First-principles data

| Formula | Symmetry | Case | Functional | Remark | Result | measured |
|---|---|---|---|---|---|---|
| MnCN2 | R-3m | - | r2SCAN | - | magnetic moment 0.0 μB per atom | - |
| FeMoO5 | P-1 | - | r2SCAN+U | - | magnetic moment 0.1 μB per atom | - |
| KPtSbO4 | Pnma | - | r2SCAN | - | mass density 5.97 g/cm^3; E_compound − E_competing phases 75 meV atom⁻¹; cohesion energy 4.26 eV per atom | - |
| orthorhombic BeCoO2 | #33 | - | r2SCAN+U | - | largest atomic magnetic moment 2.46 Bohr magnetons; net magnetization 0.00 T; energy of the lowest non-ferromagnetic order relative to the ferromagnetic state -45 meV per magnetic atom | - |
| wurtzite boron phosphide | #186 | - | r2SCAN | - | V/N 12 Å^3/atom | BP (F-43m): volume 11.68 Å³/atom (diffraction) |
| orthorhombic HFeSe2 | #62 | (100) facet, 6.0-Å-thick slab | PBEsol | doubtful | DOS near EF (about ±0.2 eV) 0.840 states/eV per atom | - |
| tetragonal ScW8N | #129 | - | r2SCAN | - | magnetic moment 0.0 μB per atom | - |
| 2H-SiC | P63mc | +1.6% biaxial strain in the (0001) plane, other dimensions held | PET-OMat-S (machine-learned potential) | - | strain energy per atom 9.523 meV atom⁻¹; mean biaxial stress (tension positive) 8.773 GPa | - |
| orthorhombic palladium(II) chloride | #58 | - | r2SCAN | - | V/N 26 Å^3/atom | volume 23.33 Å³/atom (diffraction) |
| zinc-blende beryllium selenide | #216 | - | HSE06@PBE | - | computed min. direct gap 5.454 eV | smallest direct gap 5.5 eV (zincblende, direct gap at zone centre) |
| K2CuIO6 | P-3m1 | - | r2SCAN | - | computed minimum direct energy gap 1.36 eV | - |
| monoclinic W2MoS6 | #8 | atomically thin sheet, 3-layer | LDA | - | computed band gap 1.0 eV | - |